First-principles data

We ran DFT-PBEsol on Li3PtSi (R3m) and found that its phonon-limited resistivity at 300 K along the best direction is 8.50 μΩ cm, its ratio of the highest to the lowest resistivity by direction is 21.20, its phonon-limited resistivity at 77 K by Ziman's formula is 1.82 μΩ cm, its rise of the phonon-limited resistivity with temperature at 300 K is 0.39 % per K, its Drude lifetime of the electrons at 300 K is 15.0 fs and its plasma energy in PBEsol is 5.11 eV. When CaNi2Si (P63/mmc) is calculated with DFT-PBEsol, the phonon-limited resistivity at 300 K along the best direction is 8.06 μΩ cm, the ratio of the highest to the lowest resistivity by direction is 5.35, the phonon-limited resistivity at 77 K by Ziman's formula is 1.50 μΩ cm, the rise of the phonon-limited resistivity with temperature at 300 K is 0.37 % per K, the Drude lifetime of the electrons at 300 K is 14.2 fs and the plasma energy in PBEsol is 5.59 eV. We ran DFT-PBEsol on Li3IrPd2 (P-6m2) and found that its phonon-limited resistivity at 300 K along the best direction is 3.59 μΩ cm, its ratio of the highest to the lowest resistivity by direction is 39.22, its phonon-limited resistivity at 77 K by Ziman's formula is 0.91 μΩ cm, its rise of the phonon-limited resistivity with temperature at 300 K is 0.36 % per K, its Drude lifetime of the electrons at 300 K is 22.3 fs and its plasma energy in PBEsol is 6.42 eV. When Ca3Cd2In (P4/mmm) is calculated with DFT-PBEsol, the phonon-limited resistivity at 300 K along the best direction is 16.65 μΩ cm, the ratio of the highest to the lowest resistivity by direction is 1.25, the phonon-limited resistivity at 77 K by Ziman's formula is 4.05 μΩ cm, the rise of the phonon-limited resistivity with temperature at 300 K is 0.34 % per K, the Drude lifetime of the electrons at 300 K is 8.8 fs and the plasma energy in PBEsol is 5.59 eV. When HfTaC2 (R-3m, no. 166) is calculated with DFT-PBEsol, the phonon-limited resistivity at 300 K along the best direction is 13.42 μΩ cm, the ratio of the highest to the lowest resistivity by direction is 1.12 and the resistivity at 300 K of a square wire 8 nm wide is 27.7 μΩ cm. We ran DFT-PBEsol on LaMgRhIn4 (P4/mmm) and found that its phonon-limited resistivity at 300 K along the best direction is 13.95 μΩ cm, its ratio of the highest to the lowest resistivity by direction is 1.44, its phonon-limited resistivity at 77 K by Ziman's formula is 3.02 μΩ cm, its rise of the phonon-limited resistivity with temperature at 300 K is 0.35 % per K, its Drude lifetime of the electrons at 300 K is 15.2 fs and its plasma energy in PBEsol is 4.56 eV. When Ca4Cd3H (I-4m2, no. 119) is calculated with DFT-PBEsol, the phonon-limited resistivity at 300 K along the best direction is 17.21 μΩ cm, the ratio of the highest to the lowest resistivity by direction is 10.97, the phonon-limited resistivity at 77 K by Ziman's formula is 5.09 μΩ cm, the rise of the phonon-limited resistivity with temperature at 300 K is 0.36 % per K, the Drude lifetime of the electrons at 300 K is 13.9 fs and the plasma energy in PBEsol is 3.77 eV. We ran DFT (r2SCAN) on Ti2AsPo2 (R-3m, no. 166) and found that its phonon-limited resistivity at 300 K along the best direction is 44.56 μΩ cm. We ran DFT-PBEsol on W2IrN (P-6m2, no. 187) and found that its phonon-limited resistivity at 300 K along the best direction is 13.72 μΩ cm, its ratio of the highest to the lowest resistivity by direction is 1.50 and its resistivity at 300 K of a square wire 8 nm wide is 18.3 μΩ cm. We ran DFT (r2SCAN) on HfSiS (P4/nmm) and found that its phonon-limited resistivity at 300 K along the best direction is 12.13 μΩ cm, its ratio of the highest to the lowest resistivity by direction is 6.68, its phonon-limited resistivity at 77 K by Ziman's formula in r2SCAN is 1.62 μΩ cm, its rise of the phonon-limited resistivity with temperature at 300 K in r2SCAN is 0.41 % per K, its Drude lifetime of the electrons at 300 K in r2SCAN is 37.3 fs and its plasma energy in r2SCAN is 2.78 eV. When ZrSnTe (P4/nmm) is calculated with DFT-PBEsol, the phonon-limited resistivity at 300 K along the best direction is 21.24 μΩ cm, the ratio of the highest to the lowest resistivity by direction is 7.55, the phonon-limited resistivity at 77 K by Ziman's formula is 4.84 μΩ cm, the rise of the phonon-limited resistivity with temperature at 300 K is 0.36 % per K, the Drude lifetime of the electrons at 300 K is 29.0 fs and the plasma energy in PBEsol is 2.38 eV. When Zr2RuPd (Fm-3m, no. 225) is calculated with DFT-PBEsol, the phonon-limited resistivity at 300 K along the best direction is 32.06 μΩ cm, the ratio of the highest to the lowest resistivity by direction is 1.00, the phonon-limited resistivity at 77 K by Ziman's formula is 6.49 μΩ cm, the rise of the phonon-limited resistivity with temperature at 300 K is 0.35 % per K, the Drude lifetime of the electrons at 300 K is 4.7 fs and the plasma energy in PBEsol is 5.69 eV. We ran DFT-PBEsol on CaRhIn5 (P4/mmm, no. 123) and found that its phonon-limited resistivity at 300 K along the best direction is 13.75 μΩ cm, its ratio of the highest to the lowest resistivity by direction is 1.29, its phonon-limited resistivity at 77 K by Ziman's formula is 2.96 μΩ cm, its rise of the phonon-limited resistivity with temperature at 300 K is 0.35 % per K, its Drude lifetime of the electrons at 300 K is 13.3 fs and its plasma energy in PBEsol is 4.99 eV. We ran DFT (r2SCAN) on Li2AgAl2 (R-3m, no. 166) and found that its phonon-limited resistivity at 300 K along the best direction is 5.27 μΩ cm. When LiTl (Pm-3m) is calculated with DFT-PBEsol, the phonon-limited resistivity at 300 K along the best direction is 10.53 μΩ cm, the ratio of the highest to the lowest resistivity by direction is 1.00, the phonon-limited resistivity at 77 K by Ziman's formula is 2.27 μΩ cm, the rise of the phonon-limited resistivity with temperature at 300 K is 0.35 % per K, the Drude lifetime of the electrons at 300 K is 6.0 fs and the plasma energy in PBEsol is 8.78 eV. We ran DFT (r2SCAN) on IrTe2 (C2/m, no. 12) and found that its phonon-limited resistivity at 300 K along the best direction is 20.91 μΩ cm, its ratio of the highest to the lowest resistivity by direction is 4.07, its phonon-limited resistivity at 77 K by Ziman's formula in r2SCAN is 5.29 μΩ cm, its rise of the phonon-limited resistivity with temperature at 300 K in r2SCAN is 0.354 % per K, its Drude lifetime of the electrons at 300 K in r2SCAN is 36.8 fs and its plasma energy in r2SCAN is 2.10 eV. Experimentally, IrTe2 (P-3m1) has a plasma energy of 4.84 eV (single crystal, in the basal plane, 300 K, reflectance).